CdGa2Se4 in P-42m, #111
functional: HISS
calculated E_g^dir: 2.423 eV
experiment: CdGa2Se4 (I-4): smallest direct gap = 2.41 eV (direct, optical absorption)

CaSbAsO6 in P-31m, #162, using the SrSbAsO6 cell parameters
functional: GW (G0W0 from r2SCAN)
calculated E_g^dir: 5.358 eV

C10H20MgO12 in P-1, #2, at 1.5 GPa
functional: DD-r2SCANH
calculated E_g^dir: 6.065 eV

C10HgMn2O10 in P-1, #2, at 1.5 GPa
functional: r2SCAN+rVV10
calculated E_g^dir: 3.172 eV

LaScWO6 in P312, #149
functional: evGW@r2SCAN
calculated E_g^dir: 5.873 eV

ordered In0.5Al0.5As0.5Sb0.5 in Pmm2, #25
functional: AM05
calculated E_g^dir: 0.174 eV

N2Se3O in Cc, #9
functional: r2SCAN+D3(BJ)
calculated E_g^dir: 1.793 eV

orthorhombic tridymite (SiO2) in C2221, #20
functional: r²SCAN
calculated E_g^dir: 6.290 eV
experiment: SiO2 (P42/mnm): optical gap = 8.75 eV (single crystal, 290 K, optical absorption threshold)

K3In2GaO6 in C2/m, #12
functional: HSE
calculated E_g^dir: 4.149 eV

MgCN2 in R-3m, #166, under +1.5% shear between [11-20] and [1-100]
functional: QSGW
calculated E_g^dir: 7.435 eV

Sr3CaBr8 in I4/mmm, +1.5% uniaxial strain along [001]
functional: evGW0@PBEsol
calculated E_g^dir: 6.052 eV

MgSnO3 in P21/m, #11, biaxial ε_∥ = -1.5%, (001) plane
functional: HSE06+D3(BJ)
calculated E_g^dir: 3.400 eV
energy relative to the unstrained structure: 2.923 meV atom⁻¹
mean in-plane stress σ_∥ (positive = tensile): -2.405 GPa

ordered Mg0.75Zn0.25Se in Amm2, #38, biaxial ε_∥ = +2%, (010) plane
functional: DD-r2SCANH
calculated E_g^dir: 3.802 eV

Mg3BN3 in P4/mmm, #123
functional: AM05
calculated E_g^dir: 0.553 eV

NaSbV4O12 in P-1, #2, biaxial ε_∥ = +1%, (001) plane
functional: vdW-DF-cx
calculated E_g^dir: 1.641 eV

K2PtBr6 in P4/mnc, #128
functional: HSE06@PBE
calculated E_g^dir: 2.415 eV

Sc2Ge2O5 in P-3m1
functional: rev-vdW-DF2
calculated E_g^dir: 1.043 eV

SnHfSi2O7 in C2, #5
functional: r²SCAN
calculated E_g^dir: 3.425 eV

TlCl2Br in Cm, #8, isolated sheet, 2-layer
functional: r2SCAN+D3(BJ)
calculated E_g^dir: 2.173 eV

RbInPH in P63mc, #186
functional: r2SCAN+D3(BJ)
calculated E_g^dir: 1.692 eV

ordered Hf0.25Zr0.75CoFeIn in P-43m, #215
functional: HSE
calculated E_g^dir: 0.829 eV
harmonic mean of the directional hole effective masses: 0.310 m₀

AlNbO4 in Cmmm, #65
functional: RS-DDH
calculated E_g^dir: 3.371 eV

AlWN3 in P21/m, #11
functional: DD-RSH-CAM
calculated E_g^dir: 3.498 eV

Mg2ZrGeN4 in P2/m, #10, using the Mg2ZrSnN4 cell parameters
functional: EV93
calculated E_g^dir: 0.386 eV

Mg3Cd2HgTe6 in Cm, #8, -3% [100] uniaxial strain
functional: M06-SX
calculated E_g^dir: 1.884 eV

RbTe in Pbam, #55, using the CsTe cell parameters
functional: DFT-LDA
calculated E_g^dir: 0.862 eV

CuNbO3 in P21/c, #14, biaxial ε_∥ = -2%, (001) plane
functional: HSE12s
calculated E_g^dir: 2.181 eV
50th-percentile optical transition energy: 6.652 eV
experiment: unstrained CuNbO3 (C2/m): smallest direct gap = 2.09 eV (powder, diffuse reflectance)

HfZrN2O in I4mm, #107, at 6 GPa
functional: r2SCAN0
calculated E_g^dir: 4.329 eV

HfSi2C3 in Pmm2, #25
functional: TPSSh
calculated E_g^dir: 1.618 eV

InTlF6 in R-3, #148, using the BiTlF6 cell parameters
functional: HSE
calculated E_g^dir: 4.313 eV

GeO2 in I-4, #82
functional: DD-PBE0
calculated E_g^dir: 7.910 eV
experiment: GeO2 (rutile, P42/mnm): optical gap = 5.35 eV (direct-allowed transition)

BaBeSbH in P3m1, #156
functional: r²SCAN
calculated E_g^dir: 2.398 eV